Computed values

formula	symmetry	theory	K$_{0}$ [GPa]	measured
Ag4SnBi	F-43m	HSE06	70	-
ScZr	#187	r²SCAN	75	-
Y2Ge	P-62m	r²SCAN	69	-
Sr3BiO6	R-3	r²SCAN	84	-
Co$_{2}$CuAl$_{4}$	#166	PBEsol	147	-
Mg$_{2}$CoSn	#194	r²SCAN	72	-
La$_{4}$Ag$_{3}$In$_{2}$	#12	r²SCAN	48	-
Sc$_{5}$Se$_{8}$	#12	r2SCAN+rVV10	49	-
Ti$_{4}$NbPd$_{3}$	#123	r²SCAN	150	-
RuOsTe4	P2/m	PBEsol	129	-
Sr$_{8}$PtP$_{2}$	#12	r²SCAN	25	-
ScCu$_{6}$Si$_{2}$	#123	r²SCAN	140	-
CsGeSbBr6	P312	PBEsol	12	-
YCuSn	#129	PBEsol	83	-
MnFeSbO6	P42nm	r2SCAN+U	219	-
monazite LaPO$_{4}$	-	r²SCAN	116	bulk modulus = 117 GPa (polycrystal)
Cs$_{4}$Pb$_{3}$Ge	#218	r2SCAN+rVV10	12	-
Y$_{2}$GeSb	#63	r2SCAN+rVV10	71	-
BaMgGe	#129	r2SCAN+rVV10	37	-
Mg6GeO8	Fm-3m	PBEsol	145	-
Ta$_{2}$CrAg	#123	PBEsol	191	-
HfTiNbAu	#99	PET-OMat-S (machine-learned potential)	135	-
Ca$_{6}$Mg$_{5}$Ag	#65	r²SCAN	28	-
BaCaPt$_{2}$Zn$_{2}$	#164	r²SCAN	65	-